DFT results

AgPd4Pt4 (I4/mmm)
functional: EAM (force field)
volume: 14.9 Å³/atom

CoS (P4/nmm)
functional: r2SCAN+rVV10
volume: 15.7 Å³/atom
measured: CoS (P63/mmc): volume 12.66 Å³/atom (diffraction)

Cl4ReSeTe (I-4)
functional: r2SCAN+rVV10
volume: 27.6 Å³/atom

Co2GeZn (Cmmm)
functional: rMS-RPBEl
volume: 11.6 Å³/atom

HfIrCu (Cmcm), +0.8% biaxial strain in the (010) plane
functional: r2SCAN
volume: 16.2 Å³/atom

FO7Ta3 (Cmmm)
functional: r2SCAN
volume: 12.1 Å³/atom

CaCl6MnTl (P-3)
functional: r2SCAN+U+rVV10
volume: 27.2 Å³/atom

Ba2MnMoO6 (Fm-3m)
functional: LDA
remark: doubtful
volume: 12.1 Å³/atom
measured: volume 13.69 Å³/atom (diffraction)

Ni4Pt (I4/m)
functional: EAM (force field)
volume: 11.3 Å³/atom

GeSc4Se7 (P-3m1)
functional: rev-vdW-DF2
volume: 23.8 Å³/atom

ordered AlP0.5As0.5 (R-3m), (0001)-plane biaxial strain: +1.6%
functional: PET-OMat-S (machine-learned potential)
volume: 17.8 Å³/atom

AgSb (P21/m)
functional: HISS
volume: 22.4 Å³/atom